Simulation summary

We ran r2SCAN on the V-Co compound VCo (Pm-3m, #221) and found that its unscreened free-carrier plasma energy ħω_p is 3.53 eV, its energy of the lowest-lying plasmon is 16.33 eV, its total solar absorptance of an opaque surface is 45 %, its visible light transmittance of a 10 nm film is 13 % and its mean interband ε″ (800–2500 nm) is 24.
We ran optB86b-vdW on cinnabar (HgS) (P3221) and found that its V/N is 24 A^3/atom. As measured, it has a volume of 23.55 Å³/atom (diffraction).
We ran r2SCAN+rVV10 on the In(101)/MgF2(100) (rutile structure) interface (remark: this method failed a lab check: a work of adhesion's change between two substrates) and found that its ideal work of separation (W_sep) is 0.22 J m-2, its effective work of adhesion min(W_sep, 2γ_metal) is 0.22 J m-2 and its contact angle is 125 degrees.
We ran r2SCAN on the niobium gallium germanide Nb6GaGe (Pm-3, #200) and found that its cell parameter a is 5.152 Å, its ρ is 8.497 g/cm^3 and its mean nearest-neighbour distance is 2.624 Å.
When the manganese nickel silicide MnNiSi2 (P21/m, #11) is calculated with r2SCAN, the maximum local magnetic moment is 2.39 μB, the magnetization is 0.00 T, the unsigned degree of spin polarisation at EF is 0.00 % and the min(E_non-FM) − EFM is -65 meV per magnetic atom.
When the barium zinc oxide BaZnO2 (R-3m, #166) (at 3 GPa) is calculated with HSE06, the calculated direct band gap is 4.736 eV.
We ran r2SCAN+rVV10 on the potassium silver aluminum oxide K3AgAl4O8 (P21/c, #14) and found that its incompressibility is 85 GPa.
We ran r2SCAN on CdH2Se2O8 (P21/c, #14) and found that its hull distance is 11 meV/atom, its energy of cohesion is 3.44 eV atom⁻¹ and its ρ is 3.75 g/cm^3.
We ran PET-OMat-S (machine-learned potential) on Ca4CuNi (Pmn21) and found that its formation energy per atom is -0.1 eV atom⁻¹.
We ran r2SCAN on the Zr-Mo-Ir compound Zr3MoIr2 (Cmmm, #65) and found that its ρ is 11.65 g/cm^3, its mean nearest-neighbour distance is 2.847 Å, its cell parameter a is 4.617 Å, its lattice parameter b is 13.84 Å, its c is 3.364 Å and its mean distance between the zirconium site and the 8 closest atoms is 2.855 Å.
When the Pt-Cu-Al compound Pt5CuAl4 (P4/mmm, #123) is calculated with HSE06 (remark: doubtful: the cell is unstable against strain in DFT), the incompressibility is 201 GPa.
We ran r2SCAN+rVV10 on Na2TbInCl6 (R3) and found that its electron effective mass for density of states calculations is 4.6 m0, its effective density of states for electrons at T = 300 K is 2.5e+20 per cm³, its CB1–CB2 separation is 0.12 eV, its effective mass of holes is 5.1 m0, its density of states effective mass of holes is 5.6 m0 and its valence band effective density of states Nv at 300 K is 3.3e+20 per cm³.
We ran r2SCAN+rVV10 on the Y-Co compound YCo (R-3m, #166) and found that its average QTAIM atomic volume of Y is 24.6 Å^3 and its average QTAIM atomic volume of Co is 20.5 Å^3.
We ran r2SCAN on the (121) facet of Ag-Au compound Ag2Au3 (P4/m, #83) and found that its electron work function is 4.8 eV.
We ran r2SCAN on La4GaGe2 (I-42d) and found that its ωp is 1.67 eV, its rms band velocity at the Fermi level is 1.75 ×10⁵ m/s, its ρ0 × λ is 34.5 ×10⁻¹⁶ Ω m², its minimum unscreened plasma frequency is 1.62 eV, its maximum plasma frequency is 1.70 eV and its best-axis ρλ is 32.9 ×10⁻¹⁶ Ω m².
When the strontium chromium oxide Sr3Cr2O8 (R-3m, #166) (+0.75% uniaxial strain along [0001]) is calculated with PBEsol, the electronic DOS in a window of about ±0.4 eV centered on the Fermi energy is 0.382 states/eV per atom, the spin polarization ratio near the Fermi energy is 97.78 %, the strain energy is 0.342 meV/atom and the uniaxial tensile stress (negative in compression) is 1.151 GPa.